DFT results

[HSE] tetragonal Ni₄PdPt₃ (space group P4mm): calculated E_g = 0.00 eV
[HSE] rhombohedral CsNa₂CeBr₆ (space group R3): calculated E_g = 4.83 eV
[HSE] orthorhombic NbRhS₄ (space group Pmn2₁): calculated E_g = 0.84 eV
[HSE12s] hexagonal Ti₅Ta (space group P6̄2m), uniaxially strained by -2.4% along [0001]: calculated E_g = 0.00 eV
[HSE06+D3(BJ)] rhombohedral MgAl₂Se₄ (space group R3̄m): calculated E_g = 2.14 eV
[HSE] (NH4)2PO2NH2S (space group P-1): calculated E_g = 5.35 eV
[HISS] monoclinic K₂PtSeS (space group C2/c): calculated E_g = 2.71 eV
[HSE] monoclinic Ag₂CdSnTe₃S (space group Cm): calculated E_g = 0.66 eV
[HSE] triclinic WSb₂O₆ (space group P1̄): calculated E_g = 2.46 eV; vs measured: WSb2O6 (P-1): band gap = 2.42 eV (nanostructure, UV-vis absorption edge of a suspension)
[r²SCAN+rVV10] hexagonal Hf₂In₂N (space group P6₃/mmc): calculated E_g = 0.00 eV
[GGA-PBEsol] trigonal BeHg₅S₄Te₂ (space group P3m1): calculated E_g = 0.00 eV
[BEEF-vdW] BaAl2S4 (space group I422), (100) surface, 11.5 Å film: calculated E_g = 3.20 eV; vs measured: bulk BaAl2S4 (cubic, Pa-3): band gap = 4.1 eV
[HSE] rhombohedral Sc₂Ru₃Pt (space group R3̄m): calculated E_g = 0.00 eV
[r²SCAN] Gd3ReO7 (space group Cmcm): calculated E_g = 0.42 eV
[HSE] AlBP2 (space group Pmn21), +1.5% uniaxial strain along [100]: calculated E_g = 1.37 eV
[HSE] cubic RuTeSe (space group P2₁3): calculated E_g = 1.16 eV